Simulation summary

crystal & space group & system & theory & remark & result & experimental value \\
\hline
Tm2Rh3Ge & R-3m & (11-23) surface & r²SCAN & - & surface energy σ 1.70 J m⁻² & - \\
CuPdHf2 & P4/mmm & - & PBEsol & - & lowest q = 0 optical phonon frequency ν_opt (minus sign if imaginary) 83.88 cm^-1 & - \\
Fe2Cu3Ge & P63/mmc & - & PBEsol & - & net spin moment 0.84 μ_B/atom & - \\
Pd2Mg5Y & Immm & - & r²SCAN & - & real part ε1 of the complex permittivity for 633 nm light -15; imaginary part of the relative permittivity at 633 nm 9.9 & - \\
TaSc2B6 & P6/mmm & (11-26) slab & r²SCAN & - & work function φ 3.81 eV & - \\
Sr2YPt4Sn3 & P-4m2 & - & r²SCAN & - & spectral width of the hyperbolic regime 0.00 eV; average imaginary part of the interband relative permittivity (800–2500 nm) 35 & - \\
TiSn2O4 & P42/mbc & Sc_Sn, on 1 of 8 sublattice sites & PBEsol & - & ΔE_sub -3.11 eV & - \\
Lu4O4H3F & Pm & - & SevenNet-l3i5 (machine-learned potential) & - & average volume per atom 12.0 Å³/atom & - \\
Ca2(C2O4)Cl2·2H2O & C2/m & electrons & r²SCAN with spin–orbit coupling & - & maximum PF/τ at 300 K 9.1 ×10¹⁰ W/(m K² s); maximum PF/τ at 600 K 12 ×10¹⁰ W/(m K² s); maximum PF/τ at 900 K 12 ×10¹⁰ W/(m K² s) & - \\
Zr5GaSn3 & P63/mcm & - & r²SCAN & metallic, and in good metals electrons carry most of the heat & K/G 1.53; compressional wave velocity 5.33 km s⁻¹; S-wave velocity VS 3.15 km s⁻¹; average speed of sound 3.49 km s⁻¹; Debye characteristic temperature 374 K; glass limit of κ_lat 0.84 W/m-K & - \\
Pt2Fe & I4/mmm & - & r²SCAN & has imaginary modes & largest imaginary phonon frequency -41 cm^-1; upper limit of the phonon spectrum 264 cm^-1 & - \\
PaS2Br2 & C2/m & - & r²SCAN+rVV10 shifted to the HSE06 gap & - & long-wavelength limit of the optical refractive index n∞ 2.20; electronic part of the relative permittivity (εel) 4.85; refractive index at 589 nm 2.80; Δn(λ → ∞) 0.373; Δn at 589 nm 1.600; threshold energy for direct absorption of 1 per micrometer 1.90 eV & - \\
AuMg3Ca2 & R-3m & - & HSE06 & doubtful & density of states within about 0.2 eV of the Fermi energy 0.555 states/eV per atom & - \\
TiCu2STe2 & C2/m & constrained to the Cu2ZrSTe2 lattice & HSE06 & - & calculated Eg 0.68 eV & - \\
In4AuPdLa12 & P-62m & (0001)-plane biaxial strain: -2.25% & r²SCAN & - & density of states within about 0.4 eV of the Fermi energy 1.194 states/eV per atom; avg. in-plane stress (+ = tension) -0.866 GPa & - \\
MoNb2Ti3 & C2/m & (010) slab & r²SCAN & - & work function φ 4.45 eV & - \\
BeInAlSe2S2 & C2 & - & PBEsol & - & electron effective mass 0.22 m₀ & - \\
Al5P2As2Sb & Cm & (010) slab, 4.0 Å thick & HSE06 & - & calculated smallest direct gap 2.772 eV & - \\
CeCl2F2 & Cmmm & - & r²SCAN+rVV10 & - & electron effective mass 13.00 m₀ & - \\
PdPtAu4 & Amm2 & - & r²SCAN & - & 450 nm reflectance 50 %; 550 nm reflectance 58 %; 633 nm reflectance 62 %; 650 nm reflectance 63 % & - \\
V2LuYSe8 & I-4 & - & HSE06 & - & calculated Eg 0.88 eV & - \\
Cu2NiRh & C2/m & - & SevenNet-l3i5 (machine-learned potential) & - & lowest q = 0 optical phonon frequency ν_opt (minus sign if imaginary) 99.58 cm^-1 & - \\
AgLuBaSe3 & Cmcm & - & PBEsol & - & lowest q = 0 optical phonon frequency ν_opt (minus sign if imaginary) 42.52 cm^-1; average electronic part of the relative permittivity 7.814; zero-frequency electronic refractive index (directional average) 2.795 & - \\
RhLaPN & P4/nmm & - & r²SCAN & - & bulk modulus B 167 GPa & - \\
BAsSe4 & I-4 & - & r²SCAN+rVV10 & - & number of electrons in occupied 2p states per B atom 2.4; number of electrons in occupied 4s states per As atom 1.6; arsenic 4s band centre (filled states only, valence band top at zero) -12.47 eV; number of electrons in occupied 4p states per As atom 2.9; number of electrons in occupied 4p states per Se atom 4.2; selenium 4p band centre (filled states only, valence band top at zero) -2.78 eV & - \\
Zn3Rh4Th & R-3m & - & r²SCAN & - & enthalpy of formation -0.60 eV atom⁻¹ & - \\
cubic potassium metatantalate & - & - & PBEsol & - & average volume per atom 12.7 Å³/atom & volume 12.69 Å³/atom (298 K, diffraction) \\
PdRh5Mg6 & Cmmm & - & r²SCAN & - & bare Drude plasma energy 6.10 eV; minimum unscreened ħω_p over polarizations 5.94 eV; position of the lowest plasmon resonance 15.15 eV; −Re(ε)/Im(ε) at a wavelength of 633 nm 0.40; solar absorptance of an opaque sample 33 %; visible light transmission (VLT) through a 10 nm film 32 % & - \\
Hf4S4Te3Se & - & 2D sheet & PBEsol & - & enthalpy of formation -1.25 eV atom⁻¹ & - \\
In2NiIr2Zr3Mg & Amm2 & - & r²SCAN & - & average volume per atom 18.3 Å³/atom & - \\
CrInBa2Te5 & Cmc21 & - & HSE06 & - & calculated Eg 0.57 eV & - \\
cubic C (100) on a Ba3SiO5 (001) substrate & - & - & r²SCAN+rVV10 & - & W_sep 1.23 J m⁻²; smallest cross-interface atomic separation 1.38 angstrom; interface dipole (ID) 4.32 eV & - \\